First-principles data

tetragonal Tl3Cu2Se3 in P4mm was studied in anisotropic Eliashberg theory in PBEsol, where its superconducting temperature by anisotropic Eliashberg theory equals 0.0 K. tetragonal TiV in P4/nmm was studied in DFT (PBE), where its density equals 5.32 g/cm³, its energy above competing phases equals 41 meV/atom, its cohesive energy equals 5.29 eV/atom and its states at Fermi level equals 1.88 per eV per atom. A sheet of HfSSe in P3m1 (2 layers) was studied in PBE+D3(BJ), where its cleavage energy equals 0.4 J/m². Within the learned potential PET-MAD, at its own relaxed structure and not DFT's, tetragonal Cs4Al3F13 in P4/mmm is found to have a volume, as a learned potential alone relaxes it of 15.97 Å³ per atom, a formation energy, as a learned potential alone relaxes it of -3.565 eV per atom and an energy above rivals, as a learned potential alone relaxes it of 42 meV per atom. tetragonal Tl2MgSiSe4 in P4/nbm was studied in r²SCAN+rVV10, where its density equals 6.10 g/cm³, its energy above competing phases equals 36 meV/atom and its cohesive energy equals 3.51 eV/atom. Within r²SCAN+U, monoclinic SrCo4O8 in C2/m is found to have a net moment of 0.0 μB per atom. Within LAK, rhombohedral ordered Mg0.5Zn0.5Se in R3m is found to have a volume of 25 Å³ per atom. Within DFT (PBEsol), PtCuAl in P3m1 (remark: without LO-TO splitting) is found to have a top optical phonon of 350 cm⁻¹. hcp Hf in P63/mmc was studied in DFT-LDA, where its lowest optical phonon at the zone centre (negative if imaginary) equals 74.73 cm⁻¹. Within r2SCAN meta-GGA, orthorhombic VB4 in Immm is found to have an energy of formation of -0.3 eV per atom. Within MACE-MPA-0 (machine-learned potential), cristobalite-type BAsO4 (biaxially strained by +1.5% in the (001) plane, cell otherwise fixed) is found to have an energy relative to the unstrained cell of 1.509 meV/atom and a mean in-plane stress, positive in tension of 1.277 GPa. orthorhombic YMgOs4B4 in F222 (without spin polarization) was studied in r2SCAN meta-GGA, where its density equals 10.76 g/cm³, its cohesive energy equals 6.61 eV/atom and its states at Fermi level equals 0.601 per eV per atom. SrMg5P4 in I-4m2 was studied in LAK, where its energy of formation equals -0.8 eV per atom. tetragonal Fe7Rh in P4/mmm was studied in r2SCAN meta-GGA, where its density equals 8.41 g/cm³, its energy above competing phases equals 6 meV/atom, its cohesive energy equals 4.84 eV/atom and its states at Fermi level equals 0.63 per eV per atom. cubic CaAg3 in Pm-3m was studied in PW91 (remark: doubtful: it includes the strain energy of another functional's geometry), where its energy of mixing from Ca and Ag in the Fm-3m structure equals -171.8 meV/atom. Within r²SCAN+rVV10 with independent particles and G0W0's gap, at long wavelengths, MgTeCl6 in P-31c is found to have a long-wave birefringence by independent particles of 0.040 and a long-wave refractive index by independent particles of 1.99. orthorhombic Ru2P in Pnma was studied in r2SCAN meta-GGA, where its density equals 9.82 g/cm³, its energy above competing phases equals 21 meV/atom, its cohesive energy equals 5.77 eV/atom and its states at Fermi level equals 0.67 per eV per atom. When Ru2P (Pnma) is measured, the density is 9.855 g/cm³ (x-ray). Within DFT (PBE), cubic LiO in Fm-3m is found to have a volume of 9 Å³ per atom. As measured, LiO (P63/mmc) has a volume of 8.37 Å³/atom (diffraction). Fe2CrO3F3 in R-3 was studied in r²SCAN+U, where its volume equals 11 Å³ per atom. Within PBEsol+DMFT at 600 K, LiNiCrO3 in C2/m (double counting: following, kelvin: 600) is found to have a magnetic ions' share of the states at the poorer edge of the gap by DMFT, taken as 0 if there is no gap or a wide band sets it of 60 % and a mean lasting moment of the Cr atoms by DMFT of 2.9 μB. hexagonal CrFeAs in P-62m was studied in DFT (PBE), where its net moment equals 0.0 μB per atom. Within HSEsol, rhombohedral BaSr2TeO6 in R3 is found to have a theoretical least direct gap of 5.70 eV, a density of 5.94 g/cm³ and an energy above competing phases of 17 meV/atom. CsCl-type SbIn was studied in DFT (PBE), where its volume equals 27 Å³ per atom. Experiment gives SbIn (F-43m) a volume of 34.12 Å³/atom (diffraction). Within r2SCAN meta-GGA, tetragonal KMnO4 in I-42m is found to have a density of 2.48 g/cm³ and a cohesive energy of 4.12 eV/atom. Experiment gives KMnO4 (Pnma) a cohesive energy of 2203.8 kJ/mol (298 K). Experiment gives KMnO4 (phase not stated) a density of 2.703 g/cm³ (orthorhombic). cubic NaCaAu4 in F-43m was studied in PBEsol with the coupling to phonons, where its Sommerfeld coefficient γ equals 5.84 mJ/(mol K²). GdMgAu2 in P63/mmc was studied in DFT (PBE), where its largest atomic moment equals 6.97 μB, its magnetisation equals 0.00 T, its size of the spin polarisation at Fermi level equals 0.0 % and its lead of parallel spins over the best other order equals -2 meV per magnetic atom. Within DFT (PBE), rhombohedral Li5Si2 in R-3m is found to have a net moment of 0.0 μB per atom. Within PET-OMAD-S (machine-learned potential), half-Heusler TiCoSb is found to have a lowest optical phonon at the zone centre (negative if imaginary) of 231.7 cm⁻¹, a mean lattice thermal conductivity at 300 K of 18.41 W/(m K) and a mean lattice thermal conductivity at 300 K with a single isotope of each element of 18.76 W/(m K). When TiCoSb (F-43m) is measured, the thermal conductivity is 25 W/(m K) (300 K). tetragonal Bi2HgO2Se2 in P-4m2 was studied in HSE06+D3, where its net moment equals 0.0 μB per atom. Within r²SCAN+U, tetragonal Sr2NbVO6 in I4/m is found to have a density of 5.54 g/cm³ and an energy above competing phases of -67 meV/atom. Within PBE+D3(BJ), monoclinic TaReS4 in Pm is found to have a lowest optical phonon at the zone centre (negative if imaginary) of 131.5 cm⁻¹. Within MS2, O3-NaRhO2 ((0001) in-plane biaxial strain of -1.5%) is found to have a mean electron mass of 0.79 electron masses.